composition, source, unit cell volume [Å³]
"MnSiN2 (Pna21, Z = 4, diffraction)", measured, 173.2
"GeI2 (P-6m2, Z = 1, diffraction)", measured, 98.82
"ScNiSb (half-Heusler, MgAgAs type, F-43m, 12 atoms per cell, 300 K, powder X-ray diffraction)", measured, 224.3
"TiCl3 (α, R-3, hexagonal axes, 24 atoms per cell, X-ray diffraction)", measured, 568
"BaMnO3 (8H layered hexagonal, P63/mmc, Z = 8)", measured, 521.1
"BaLiBO3 (P21/c, 24 atoms per cell, diffraction)", measured, 288.7
"CuC6O4N8H6 (P21/c, Z = 2, 293 K, diffraction)", measured, 521.8
"KGdPdO3 (C2/m, Z = 4, 294 K, diffraction)", measured, 360.9
"SiO2 (β-cristobalite, P213, Z = 8)", measured, 367.1
"Co2VAl (L2_1/B2, Fm-3m, 16 atoms per cell, partial B2 disorder)", measured, 192.1
"LaSi2 (ThSi2 type, I41/amd, 12 atoms per cell)", measured, 250.4
"SrRuO3 (Pnma, Z = 4, powder X-ray diffraction)", measured, 242.1
"YCo2Ge2 (ThCr2Si2-type tetragonal, I4/mmm, 10 atoms per cell, 300 K, powder x-ray diffraction)", measured, 158.6
"NaTlO2 (R-3m, hexagonal axes, Z = 3, powder, diffraction)", measured, 160.4
"LiInSi2O6 (C2/c, Z = 4, diffraction)", measured, 447.8
"Na4Ca4Be4AlSi7O24F4 (I-4, 96 atoms per cell, diffraction)", measured, 1095
"ScBO3 (R-3c, hexagonal axes, 30 atoms per cell)", measured, 300.5
"EuSi2 (α-ThSi2 type, I41/amd, 12 atoms per cell)", measured, 251.4
"C (graphite β, rhombohedral, R-3m, 6 atoms per cell, hexagonal axes)", measured, 52.78
"Pa (I4/mmm, 2 atoms per cell, polycrystal, 303 K, Debye-Scherrer X-ray diffraction)", measured, 50.19
"Ca6GaN5 (P63/mcm, 24 atoms per cell)", measured, 416.2
"Li2WO4 (I41/amd, Z = 16, diffraction)", measured, 1202
"CuH12C4Br4N2 (C2/c, 92 atoms per cell, 295 K, diffraction)", measured, 1389
"Mn2Ga2S5 (alloy, P-3m1, Z = 1, 293 K, powder XRD)", measured, 182.1